Calculated properties

- A-site-ordered perovskite Fe$_4$Cu$_3$TbO$_{12}$: r2SCAN+U (remark: 4f levels left out) distance to the convex hull 19 meV atom⁻¹, ρ 6.35 g/cm3, M$_{tot}$ (excl. 4f) 0.00 μB per formula unit
- MoMn3C (P-4m2): r2SCAN volume 11.9 Å^3/atom
- antimony trisulfide (P-1, No. 2), n-type carriers: HSE06 with spin–orbit coupling max. power factor/τ (T = 300 K) 5.0 ×10¹⁰ W/(m K² s), max. power factor/τ (T = 600 K) 13 ×10¹⁰ W/(m K² s), max. power factor/τ (T = 900 K) 19 ×10¹⁰ W/(m K² s)
- Ba2Cu(PO4)2 (C2/m), at 300 K: r2SCAN lattice thermal conductivity κ$_L$ 3.0 W/(m·K), isotopically pure lattice thermal conductivity 3.0 W/(m·K), κ$_L$ at 100 nm grain size 2.2 W/(m·K), lattice thermal diffusivity 1.7 mm²/s, volumetric heat capacity at constant volume 1.81 MJ/(m³ K), heat-capacity-weighted mean anharmonic linewidth relative to frequency (%) 2.5
- AuNa$_4$I$_5$ (R-3m, No. 166): r2SCAN E$_f$ -1.24 eV per atom
- ScAlO3 perovskite (Pnma): PBE bulk modulus B 205 GPa; vs expt.: bulk modulus = 232 GPa (orthorhombic perovskite, 298 K)
- Mg2FeSbO6 (R3): r2SCAN+U bulk-to-shear modulus ratio 1.85, v$_l$ 7.80 km s⁻¹, shear-wave speed c$_s$ 4.37 km s⁻¹, Debye sound velocity v$_D$ 4.86 km s⁻¹, Θ$_D$ 660 K, κ$_L$,min 1.9 W/(m·K)
- MnP-type PdGe (Pnma): PBE volume 16.6 Å^3/atom; vs expt.: volume = 15.75 Å³/atom (diffraction)
- Ga$_5$Ca (I4/mmm, No. 139): r2SCAN ρ 5.40 g/cm3
- Ba$_2$SbSe$_3$ (Immm, No. 71): r2SCAN+rVV10 barium 5d density of states at the Fermi energy per eV per barium atom 0.034, antimony 5s density of states at the Fermi energy per eV per antimony atom 0.10, antimony 5p density of states at the Fermi energy per eV per antimony atom 0.39, selenium 4p density of states at the Fermi energy per eV per selenium atom 0.13
- MnLi$_8$O$_6$ (R-3, No. 148): G0W0 from HSE06 smallest same-spin direct gap from G0W0 on top of HSE06 5.44 eV, CBM spin splitting ΔE$_{CBM}$ (G₀W₀/HSE06) 0.00 eV, HSE06+G0W0 band gap 5.25 eV, energy separation between spin-up and spin-down valence band maxima from one-shot GW on HSE06 0.00 eV
- CsSn2Bi2 (I4/mmm), (103) surface: r2SCAN+rVV10 electron work function 3.48 eV
- Fe2CoPt3Ni2 (R3m): PBEsol volume 12.7 Å^3/atom
- FeIr (P4/mmm), no spin: r2SCAN ρ 16.89 g/cm3, cohesive energy per atom 5.59 eV per atom, density of states at the Fermi level 1.198 per eV per atom
- Ni7Pt5 (Pmmm): HSE06 calculated energy gap 0.00 eV
- nickel cobalt pyrophosphate (C2, No. 5): r2SCAN+U and HSE06 static ε$_r$ 9.0
- ordered Sn$_{0.125}$Ge$_{0.875}$ (P-43m, No. 215), Co interstitial (Co$_{\mathrm{i}}$): r2SCAN E$_b$ of one added Co atom -2.08 eV, effective volume of one added cobalt atom 10.7 Å3, change in total cell magnetisation on addition of one cobalt atom 1.2 Bohr magnetons
- MoWTaTi (Cmm2, No. 35): SG4 DOS within ~0.2 eV of E$_F$ 1.108 states/eV per atom, mean Fermi velocity ⟨v$_F$⟩ 3.753 10⁵ m/s, direction-averaged ω$_p$ 6.416 eV, direction-averaged ρλ 6.521 10⁻¹⁶ Ω m²
- NiCoTiZrGe$_2$ (Pm, No. 6): LDA (remark: doubtful: it includes the strain energy of another functional's geometry) E$_f$ -0.76 eV per atom
- BaMnSe$_2$O$_8$ (R-3, No. 148): r2SCAN+U root-mean-square displacement of Ba along one axis at 298 K 0.110 Å, root-mean-square displacement of Mn along one axis at 298 K 0.097 Å, root-mean-square displacement of Se along one axis at 298 K 0.088 Å, root-mean-square displacement of O along one axis at 298 K 0.117 Å
- KF (100) deposited on CuAlS$_2$ (101): r2SCAN+rVV10 interfacial work of separation 0.237 J/m², shortest interfacial contact distance 2.03 Å, interface dipole barrier -1.01 eV
- La2MnGaO6 (P21/c): r2SCAN+U number of electrons in occupied 4s states per Ga atom 0.5, occupied Ga 4s band center relative to the valence band maximum -7.30 eV, number of electrons in occupied 4p states per Ga atom 0.7, occupied Ga 4p band center relative to the valence band maximum -5.14 eV, number of electrons in occupied 2p states per O atom 4.9, occupied O 2p band center relative to the valence band maximum -3.46 eV
- Th$_2$N$_2$Te (I4/mmm, No. 139): r2SCAN with spin–orbit coupling thermoelectric power of the undoped crystal at 900 K 614 μV/K
- NiPt$_2$Ta (F222, No. 22): HSE06 DOS within ~0.4 eV of E$_F$ 0.285 states/eV per atom